DFT results

## PdLi2O2 (Immm), antisite Li on the Pd sublattice, in the growth regime where the defect forms most readily
r²SCAN with HSE06 band edges results
remark: further charges may be stable
formation energy with Fermi level at valence band top (charge 0): 0.64 eV
formation energy with Fermi level at valence band top (charge -1): 1.49 eV

## MnNi2Se6 (C2/m)
r²SCAN+rVV10 results
mean Bader basin volume (Ni): 10.2 Å³
mean Bader basin volume (Mn): 10.1 Å³
mean Bader basin volume (Se): 24.8 Å³

## Rb2AsF5 (I4mm)
r²SCAN results
lowest optical phonon at the zone centre (negative if imaginary): 60.03 cm⁻¹

## film of ZrRu on GaN(000-1)
r²SCAN with HSE06 band edges results
remark: this method failed its lab check
electron barrier: 0.67 eV
hole barrier: 2.49 eV

## MnLiK2Cl5 (Cmc2_1)
HSE06 results
sizes of the largest moments within atomic spheres (Mn): 4.40 μB

## Cd2CaAs2 (P-3m1)
r²SCAN results
volume: 24.2 Å³ per atom
experiment: volume = 23.99 Å³/atom (diffraction)

## Tl3TaPo4 (I-43m)
r²SCAN+rVV10 results
cohesive energy: 3.30 eV/atom
density: 9.11 g/cm³
formation energy with spin-orbit coupling: -0.063 eV/atom

## BaAgP (P-6m2)
r²SCAN+rVV10 results
electron density of states mass: 5.9 m_e
effective density of conduction states at 300 K: 3.6e+20 per cm³
distance to the next conduction band: 0.47 eV
hole mass: 0.25 m_e
hole density of states mass: 0.51 m_e
effective density of valence states at 300 K: 9.1e+18 per cm³